Calculated properties

Compound  Symmetry  System  Functional  Remark  Result  experimental value
C13H13AgN2O2S  P-1  -  r2SCAN+rVV10  -  number of 4d electrons per silver atom in filled states 9.8; normalized first moment of the occupied Ag 4d projected density of states about the VBM -2.80 eV; number of 2p electrons per carbon atom in filled states 2.9; normalized first moment of the occupied C 2p projected density of states about the VBM -5.32 eV; number of 2p electrons per oxygen atom in filled states 4.8; normalized first moment of the occupied O 2p projected density of states about the VBM -3.90 eV  -
ordered In1.5Ga0.5O3  R-3  -  GW (G₀W₀@r2SCAN)  -  calculated E_gap 3.3 eV  -
La4SiO8  Pnma  Cr on the La site, Wyckoff 4c, x = 0.01, y = 0.25, z = 0.01  r2SCAN with HSE06 band edges  -  free-to-bound emission linewidth at 300 K (electron capture in charge state +1) 0.81 eV  -
ZnAu2MgBa  I-4m2  -  DFT (r2SCAN)  -  NN Au–Zn separation 2.71 angstrom; NN Mg–Au separation 2.71 angstrom; NN Ba–Au separation 3.45 angstrom  -
IrY2As  Amm2  -  DFT (r2SCAN)  -  principal EFG component Vzz at the As site -8.80 ×10²¹ V/m²; EFG asymmetry parameter η at the As site 0.29; absolute value of eQV_zz/h at the arsenic nucleus 66.2 MHz; highest-frequency As NQR line 33.5 MHz  -
SnFeF4(100) surface  P-1  F-terminated, with Fe beneath and, on the other side, SnF-terminated, with F beneath  r2SCAN+U  -  surface energy γ̄ (mean of top and bottom surfaces) 0.35 J/m^2; mean tensile surface stress τ (in-plane average) -0.4 N/m  -
Cd(IO3)2  P212121  -  r2SCAN+rVV10  -  modulus of elasticity in shear 21.8 GPa; Young modulus 56.4 GPa; Poisson's coefficient ν 0.29; mass per unit volume 5.51 g/cm^3; hydrostatic bulk modulus 45.1 GPa; elastic anisotropy index Aᵁ 0.40  Cd(IO3)2 (phase not stated): density = 6.43 g/cm³ (298 K)
AuRh4La2Ge3  P-4m2  -  DFT (r2SCAN)  -  average Bader volume of La 20.7 Å^3; average Bader volume of Rh 19.7 Å^3; average Bader volume of Au 20.8 Å^3; average Bader volume of Ge 16.4 Å^3  -
LiCrO2  Fd-3m  -  r2SCAN+U  -  calculated minimum direct band gap 3.43 eV  -
Ba2NH  P-3m1  -  hybrid DFT (HSE06)  -  min. optical phonon freq. at Γ (imag. as negative) 75.35 cm⁻¹  -
C10H20ClNO3  Cc  -  r2SCAN+rVV10 shifted to the HSE06 gap  -  photon energy hν at the 1 per micron onset of direct absorption 6.75 eV; calculated E_onset − Eg 0.03 eV; photon energy hν at the 10 per micron onset of direct absorption 8.06 eV; direct absorption coefficient at 589 nm 0.00 per μm; η_max of an ideal 0.5 μm thick solar cell (direct transitions only) 0.0 %  -
cubic Na3Sb  Fm-3m  -  r2SCAN+rVV10  -  sodium phonon band centre 137 cm⁻¹; antimony phonon band centre 79 cm⁻¹  -
beta-HfNBr  R-3m  -  r2SCAN+rVV10  -  me* 0.89 m_e  -
ordered Mg0.25Zn0.75Se  P-43m  Zn on the Se site  hybrid DFT (HSE06)  -  ZPL energy for hole capture by the +1 charge state 1.65 eV; relaxation energy for hole capture in charge state +1 0.65 eV; mean energy of the phonons coupled to hole capture by a centre of charge +1 19 meV; S (Huang–Rhys, lower bound) for h⁺ capture at q = +1 34.9; classical nonradiative hole-trapping barrier (defect charge +1 before capture) 0.38 eV; Eem (radiative h⁺ capture, initial charge +1) 0.99 eV  -
TiVB2  P21/m  4 + 4 superlattice  DFT (r2SCAN)  -  near-Fermi-level density of states (DOS, window half-width ≈ 0.4 eV) 0.427 states/eV per atom  -
Al3Ir2NiZr2Hf  Amm2  -  DFT (r2SCAN)  -  E_f -0.9 eV/atom  -
GaRu2CaP  I4mm  -  DFT (r2SCAN)  -  number of 3p electrons per phosphorus atom in filled states 3.5; band center ε_3p − EF of occupied P states -4.61 eV  -
Ge/In0.25Ga0.75As0.625P0.375, coherently strained to (110)-oriented Ge  -  -  HSE06 + SOC  this method failed a lab check: barrier for electrons  ΔEc (In0.25Ga0.75As0.625P0.375 relative to Ge) 0.024 eV  -
In40O60 glass  -  Ru on the In site  hybrid DFT (HSE06)  this method missed its lab check; a learned potential made the glass  site-to-site standard deviation of the vertical transition level (+3 → +2) relative to the valence band maximum 0.25 eV; site-to-site standard deviation of the vertical transition level (+1 → +2) relative to the valence band maximum 0.35 eV; site-to-site standard deviation of the vertical transition level (0 → +1) relative to the valence band maximum 0.28 eV  -
AlIn5  I4/mcm  -  DFT (r2SCAN)  -  interband part of Im ε(ω) at a photon energy of 3 eV 5.7; interband part of Im ε(ω) at a photon energy of 5 eV 1.2  -
Cr2NiS4  Fd-3m  -  DFT (r2SCAN)  -  unscreened Drude plasma energy 2.09 eV; lowest plasmon energy 21.19 eV; total solar absorptance of an opaque surface 67 %; visible light transmission (VLT) through a 10 nm film 47 %; absorptive part ε2 of the interband dielectric function averaged from 800 to 2500 nm 7.4  -
β-Be3N2  -  -  hybrid DFT (HSE06)  -  calculated minimum direct band gap 6.16 eV  Be3N2 (Ia-3): band gap = 3.8 eV (film, ellipsometry)
Ir3RuLa2Si4  P-4m2  -  DFT (r2SCAN)  -  real part of the dielectric function at 633 nm 5.3; optical dielectric constant (imaginary part, 633 nm) 13  -
Ga5O8H  P63mc  -  DFT (r2SCAN)  signs depend on the cell's orientation  piezoelectric strain tensor component d15 7.2 pC/N; piezoelectric strain tensor component d31 0.5 pC/N; piezoelectric strain tensor component d33 -0.2 pC/N  -
RhNb2(101) surface  I4/mcm  10.0 Å slab  hybrid DFT (HSE06)  -  electron work function 4.2 eV  -
Ca3Pd5Ga2  P4/mbm  -  DFT (r2SCAN)  -  Ca 3d partial density of states at the Fermi level per eV per Ca atom 0.24; Pd 4d partial density of states at the Fermi level per eV per Pd atom 0.14; Ga 4s partial density of states at the Fermi level per eV per Ga atom 0.061; Ga 4p partial density of states at the Fermi level per eV per Ga atom 0.35  -
C10H10Li2O8S2  P21/c  -  r2SCAN+rVV10  -  incompressibility 25 GPa  -
ScSbSe3  P21/m  electrons  r2SCAN + SOC  The undoped crystal's own electrons and holes change the coefficient by 10 μV/K or more up to 10¹⁹ per cm³ at 900 K, and the second set's often at heavier doping and lower temperature too. Those values hang on the gap, and on giving electrons and holes the same relaxation time. r2SCAN usually makes a gap too narrow. HSE06 gives these bands a gap of 1.08 eV  peak thermoelectric power factor per relaxation time at 300 K 6.3 ×10¹⁰ W/(m K² s); peak thermoelectric power factor per relaxation time at 600 K 13 ×10¹⁰ W/(m K² s); peak thermoelectric power factor per relaxation time at 900 K 20 ×10¹⁰ W/(m K² s)  -
Zn4In2Ga5  P-1  -  DFT (r2SCAN)  -  E_f 0.1 eV/atom  -
amorphous Si63Ta37 oxynitride with 12% N  -  -  DFT (r2SCAN)  a learned potential made the glass  energy of formation -2.652 eV/atom  -
ZrGeO4  I41/a  -  a calculation of effective masses (r2SCAN on HSE06's structure, without spin-orbit coupling)  -  absolute CBM offset between spin channels 0.00 eV; splitting between the lowest and next conduction bands at the conduction band minimum 0.52 eV; minimum splitting between the top two valence bands near the VBM 0.00 eV; hole effective mass in the lightest direction 2.35 m_e; largest principal effective mass of holes 24.54 m_e; depth of the highest opposite-spin valence state below the valence band maximum 0.00 eV  -
Zn2CaO3  Immm  -  MACE-MPA-0 (machine-learned potential)  -  V/N 12 Å³ per atom  -